| Crystal | Space group | System | Theory | Remark | Result | measured |
|---|---|---|---|---|---|---|
| PdCuAuAl | F-43m | - | r2SCAN | - | NN Cu–Au separation 2.65 Å; NN Pd–Al separation 2.65 Å; NN Pd–Cu separation 2.65 Å | - |
| Zn2Rh3Ge | P-3m1 | - | r2SCAN | - | unscreened Drude plasma energy 4.50 eV; minimum Drude plasma frequency over polarization directions 3.27 eV; lowest bulk plasmon energy 19.28 eV; solar-weighted absorptance of an optically thick sample 46 %; luminous transmittance T_lum for a 10 nm thin film 24 %; hyperbolic window width 0.00 eV | - |
| Ga2RhCoFe2Ti2 | P-4m2 | - | r2SCAN | - | elastic stiffness C11 359 GPa; elastic stiffness C12 88.4 GPa; elastic stiffness C13 117 GPa; elastic stiffness C33 342 GPa; elastic stiffness C44 136 GPa; elastic stiffness C66 111 GPa | - |
| IrTi6N | P-1 | - | r2SCAN | - | shear elastic modulus 83.3 GPa; elastic modulus 213 GPa; Poisson's ratio ν 0.28; mass per unit volume 6.90 g/cc; bulk modulus of elasticity 157 GPa; AU 0.45 | - |
| Hg2HfDy | Fm-3m | - | r2SCAN | 4f levels left out | calculated E_gap 0.00 eV | - |
| Al2Rh3IrW2 | Cmmm | - | AM05 | doubtful: it includes the strain energy of another functional's geometry | enthalpy of formation -0.62 eV/atom | - |
| Os2TlKO8 | C2/m | - | r2SCAN | - | volume per atom 22.3 Å³/atom | - |
| CuPS | Pnma | - | r2SCAN | - | bulk elastic modulus 89 GPa | - |
| MgPb2HgTe4 | Pm | - | HISS | - | calculated E_gap 1.13 eV | - |
| AcNbVO6 | C2 | - | r²SCAN+U | - | enthalpy of formation -3.15 eV/atom | - |
| NbTi3O8 | P2/m | - | r2SCAN | - | shear elastic modulus 107 GPa; elastic modulus 276 GPa | - |
| In2Se3 | I41/amd | - | HSE06 | - | calculated E_gap 1.06 eV | In2Se3 (α): band gap 1.2 eV |
| Sr2SI2 | R-3m | - | r²SCAN+rVV10 | - | exfoliation energy (E_exf) 11.2 meV/Å²; E_exfoliation 39 meV per atom; ionization potential (IP) of the isolated layer 7.06 eV | - |
| Ta2CrS6 | C2/m | - | r²SCAN+rVV10 | - | volume per atom 19.7 Å³/atom | - |
| Rh2V3 | I4/mmm | (101) slab, 8.6 Å film | HSE06 | - | calculated E_gap 0.00 eV | - |
| Au3W/a-Al2O3 interface | - | - | r2SCAN | a learned potential made the glass | work function of the separated electrode 4.82 eV; work of adhesion Wad for rigid separation 0.604 J/m^2 | - |
| ThAg6Br12 | R-3 | - | r²SCAN+rVV10 | - | EFG Vzz (Ag) 3.93 ×10²¹ V/m²; silver electric field gradient (EFG) asymmetry parameter 0.41; EFG Vzz (Th) -4.19 ×10²¹ V/m²; thorium electric field gradient (EFG) asymmetry parameter 0.00; size of the Th NMR quadrupolar coupling CQ 315 MHz; highest ν_NQR(Th) 94.5 MHz | - |
| GaGeAsS | P3m1 | - | r²SCAN + spin-orbit coupling | The undoped crystal's own electrons and holes change the coefficient by 10 μV/K or more up to 10¹⁸ per cm³ at 900 K, and the second set's often at heavier doping and lower temperature too. Those values hang on the gap, and on giving electrons and holes the same relaxation time. r2SCAN usually makes a gap too narrow. HSE06 gives these bands a gap of 1.50 eV | S (undoped, τ ∝ 1/DOS, 600 K) 233 μV K⁻¹; S (undoped, τ ∝ 1/DOS, 900 K) 248 μV K⁻¹ | - |
| Sn6Fe4Sr | Fmm2 | - | r2SCAN | - | shear elastic modulus 33.8 GPa; elastic modulus 86.8 GPa; Poisson's ratio ν 0.28; mass per unit volume 7.20 g/cc; bulk modulus of elasticity 66.2 GPa; AU 0.33 | - |
| CuSbS2 | C2/c | - | r2SCAN | - | pressure coefficient of the band gap dE_g/dP -40.8 meV/GPa; calculated dE_g/d ln V 1.14 eV; bulk modulus of elasticity 27.9 GPa | CuSbS2 (Pnma): bulk modulus 49 GPa (single crystal, synchrotron single-crystal XRD in neon) |
| Al9Co2 | P21/c | dilute Bi solute | r2SCAN | it replaces Al | E_sol at the solubility limit 1.71 eV; change in volume on solute incorporation 12.4 Å³ per solute atom | - |
| Te(10-10) covered by TiO2(110) [P42/mnm], lattice match 2 | - | - | r²SCAN+rVV10 | - | interface separation energy 0.247 J/m^2; shortest nearest-neighbor distance across the interface 2.97 Å; interface dipole barrier 0.342 eV | - |
| Hf3Ta2C5 | C2/m | neutral Hf vacancy (site 1 of 2), 30-atom cell, from the pure elements | LDA | doubtful: it includes the strain energy of another functional's geometry | formation energy E_f 7.31 eV | - |
| In3GaP3Sb | Cm | - | PBEsol | - | enthalpy of formation -0.15 eV/atom | - |
| In4AuPt2 | R-3m | - | r2SCAN | - | unscreened Drude plasma energy 6.46 eV; minimum Drude plasma frequency over polarization directions 5.65 eV; lowest bulk plasmon energy 10.20 eV; −ε1/ε2 at 633 nm 0.91; solar-weighted absorptance of an optically thick sample 29 %; luminous transmittance T_lum for a 10 nm thin film 36 % | - |
| ZnAuPt4 | P4/mmm | - | r2SCAN | - | ε2^inter(3 eV) 11; ε2^inter(5 eV) 5.9 | - |
| Be2ZnSe3 | Cc | - | r2SCAN | signs depend on the cell's orientation | piezoelectric stress constant (e31) -0.09 C/m²; piezoelectric stress constant (e32) -0.11 C/m²; piezoelectric stress constant (e33) 0.18 C/m²; piezoelectric stress constant (e35) 0.00 C/m² | - |
| SnGe3STeSe2 | Aem2 | - | PET-MAD-S 1.6 (machine-learned potential) | - | highest Γ-point phonon frequency of the simulation cell 249.8 1/cm | - |
| NbCoPt2 | Pmmn | - | r2SCAN | - | EFG Vzz (Nb) 3.44 ×10²¹ V/m²; niobium electric field gradient (EFG) asymmetry parameter 0.54; size of the Nb NMR quadrupolar coupling CQ 26.6 MHz; highest ν_NQR(Nb) 4.33 MHz; EFG Vzz (Co) 0.86 ×10²¹ V/m² | - |
| Ta3B2(100)/LaAsTe(001) interface | - | - | r²SCAN+rVV10 with HSE06 band edges | this method failed a lab check: a barrier's change between two metals on one substrate | Schottky barrier to the conduction band -0.14 eV; Schottky barrier to the valence band 0.59 eV | - |
| AgTe2 | Pa-3 | (210) slab | r²SCAN+rVV10 | - | surface formation energy 0.44 J/m^2 | - |
| GaZn2Pt5 | Pbam | - | r2SCAN | - | C_abs/V of a small sphere in water (400–700 nm) 15 μm²/μm³; C_abs/V of a small sphere in water (700–1350 nm) 3.0 μm²/μm³ | - |